Calculated properties

Li$_4$AgPu$_3$S$_8$ in R-3m by r2SCAN -> Pu-projected spin moment magnitude from a calculation with spin-orbit coupling 4.08 Bohr magnetons, total spin mag. moment incl. SO coupling 12.53 μB per formula unit
Ni$_2$PdZn$_8$ in C2/m by r2SCAN -> Ni 3d orbital occupancy per atom 9.1, DOS-weighted average of E − E$_F$ over occupied Ni 3d states -1.79 eV, Pd 4d orbital occupancy per atom 9.6, DOS-weighted average of E − E$_F$ over occupied Pd 4d states -3.59 eV, Zn 3d orbital occupancy per atom 10, DOS-weighted average of E − E$_F$ over occupied Zn 3d states -7.76 eV
amorphous Zr45La23Ta18Hf14 oxide by r2SCAN (remark: a learned potential made the glass) -> static dielectric constant ε$_0$ 21.774
Al2Sn4O11 in P-1 by r2SCAN -> ε$_{elec}$ from r2SCAN 3.53
ZrAuGa in P-6m2, (11-20) surface, 4.3 Å film by optB88-vdW -> work function 4.66 eV
ordered SrSe$_{0.75}$S$_{0.25}$ in P4/mmm, sulfur on the selenium site ($\mathrm{S_{Se}}$), 2g (0, 0, 0.25), in the defect's most favourable growth limit by r2SCAN+rVV10 with HSE06 band edges -> formation energy in the 0 charge state with the Fermi level at the valence band maximum 0.04 eV
ZrBe4C3 in R-3m by r2SCAN -> shear modulus of elasticity 208 GPa, elastic modulus 470 GPa
La$_5$Ni$_2$Au$_2$ in Cmce by r2SCAN -> E$_{form}$ -0.47 eV atom⁻¹
ScPd$_2$In$_4$ in P4/mmm, (112) slab by r2SCAN -> surface energy σ 0.95 J/m²
P63mc GaN(11-20) on Pmc21 InGaN2(010) [wurtzite (10-10)] by r2SCAN+rVV10 with HSE06 band edges -> valence-band edge of GaN above that of InGaN$_2$ -0.26 eV, conduction-band edge of GaN above that of InGaN$_2$ 1.35 eV
Ti$_2$RhSi$_2$ in C2/m by r2SCAN -> EFG tensor eigenvalue V$_{zz}$ for Rh 2.72 ×10²¹ V/m², Rh quadrupolar asymmetry parameter η$_Q$ 0.83
fluorine at an interfacial interstitial position in the NiGe(001)/Ge(001) contact, 1.03 × 10¹⁴ atoms per square centimeter by HSE06 (remark: another sort of site lies lower; the Fermi level reaches a band edge; an idealized interface; the same calculation in r2SCAN failed its lab check) -> Φ$_{Bn}$ 0.75 eV, Schottky barrier height to p-type material, φ$_{Bp}$ -0.01 eV
ordered CdSe$_{0.5}$S$_{0.5}$ in I-42d by r2SCAN with spin–orbit coupling -> intrinsic σ/τ at 900 K 0.0029 ×10¹⁸ per Ω m s
YZn(100)/Sr$_4$As$_2$O(001) by r2SCAN+rVV10 -> shortest distance across the interface 2.43 Å, interface dipole 1.22 eV
CaZr(SO$_4$)$_3$ in R3c by r2SCAN -> average vibrational frequency of the calcium atoms 234 cm^-1, average vibrational frequency of the zirconium atoms 230 cm^-1, average vibrational frequency of the sulfur atoms 695 cm^-1, average vibrational frequency of the oxygen atoms 499 cm^-1
Au$_3$ZnSb$_2$ in I4/mmm by r2SCAN -> E$_{form}$ -0.01 eV atom⁻¹
Ba2Zn4Ga in P21/m by r2SCAN -> shear modulus of elasticity 10.5 GPa, elastic modulus 28.6 GPa, ν 0.36, crystallographic density D$_x$ 5.62 g/cm3, bulk modulus (K) 32.8 GPa, universal anisotropy factor A$_U$ 3.0
ScPd2Pb in Fm-3m by r2SCAN -> shear modulus of elasticity 27.4 GPa, elastic modulus 76.6 GPa, ν 0.40, crystallographic density D$_x$ 10.6 g/cm3, bulk modulus (K) 122 GPa, universal anisotropy factor A$_U$ 3.8
Sr$_2$TiO$_3$F$_2$ in P4/nmm, negative charge carriers (e⁻) by HSE06 with spin–orbit coupling -> maximum PF/τ at 300 K 7.5 ×10¹⁰ W/(m K² s), maximum PF/τ at 600 K 14 ×10¹⁰ W/(m K² s), maximum PF/τ at 900 K 20 ×10¹⁰ W/(m K² s)
Rb2SrZn2S4 in C2/m by vdW-DF2 -> E$_{form}$ -1.58 eV atom⁻¹
Li$_2$DyRhPt$_2$ in P-3m1 by PBEsol -> volume per atom 15.1 Å³/atom
CoCuSn$_2$ in P-6m2, neutral cobalt vacancy ($\mathrm{V_{Co}}$), 32-atom host supercell by r2SCAN -> mean outward relaxation of the nearest neighbours around the defect -0.016 Å, maximum atomic displacement in the host lattice 0.051 Å
KFeO2 in Pbca by vdW-DF3-opt2 -> E$_{form}$ -1.68 eV atom⁻¹; vs expt.: formation enthalpy = -691 kJ/mol (298 K, thermochemical tables)
La3PdO6 in R-3 by r2SCAN -> largest sphere-integrated spin magnetic moment 1.11 Bohr magnetons